Simulation summary

We ran r²SCAN on Tm2Cu2In (P4/mbm) (remark: 4f levels left out) and found that its calculated band-gap energy is 0.00 eV.
When Fe3Co4Ge2 (P-3m1) is calculated with r²SCAN, the calculated band-gap energy is 0.00 eV.
When tetragonal magnesium indium telluride (MgIn2Te4) (P-42m) is calculated with HSE, the calculated band-gap energy is 1.62 eV.
When C6H16Br4N2Pb (P21/c) is calculated with HSE, the calculated band-gap energy is 3.31 eV.
We ran HSE12 on a (10-10) slab of hexagonal HfCuZn (P-62m) (film thickness 11.7 Å) and found that its calculated band-gap energy is 0.00 eV.
When chalcopyrite cadmium silicon phosphide is calculated with HSE, the calculated band-gap energy is 2.00 eV. Experimentally, it has a band gap of 2.1 eV (chalcopyrite, 300 K).
We ran GGA-PBEsol on orthorhombic lithium metaplumbate (Li2PbO3) (Cmc21) and found that its calculated band-gap energy is 1.10 eV.
When monoclinic ZnPS3 (C2/m) is calculated with HSE06+D3(BJ), the calculated band-gap energy is 3.30 eV. In experiments on ZnPS3 (C2/m), the band gap is 3.4 eV.
We ran HSE on Ag2CdGeO4 (I-4) and found that its calculated band-gap energy is 0.84 eV.
When germanium(oP32) is calculated with HSE, the calculated band-gap energy is 0.85 eV.
We ran HSE on a chemically disordered alloy of InGaSe (10.4% In) (R3m) and found that its calculated band-gap energy is 1.75 eV.
When V2CuPtPd12 (I4/mmm) is calculated with r2SCAN+SOC, the calculated band-gap energy is 0.00 eV.
We ran r²SCAN on monoclinic Rh4Zn5Ge (C2/m) and found that its calculated band-gap energy is 0.00 eV.
We ran r²SCAN on orthorhombic Ca3MgGa (Cmcm) and found that its calculated band-gap energy is 0.00 eV.
We ran r2SCAN+rVV10 on orthorhombic iron(II) sulfide (FeS) (Cmme) and found that its calculated band-gap energy is 0.55 eV. Experimentally, FeS (hexagonal troilite, P-62c) has a band gap of 0.04 eV.
When rock-salt zinc selenide ((001) biaxial strain, ε = +1%) is calculated with GGA-PBEsol, the calculated band-gap energy is 0.00 eV. Experiment gives unstrained ZnSe (phase not stated) a band gap of 2.82 eV (direct (Γ), extrapolated to 0 K).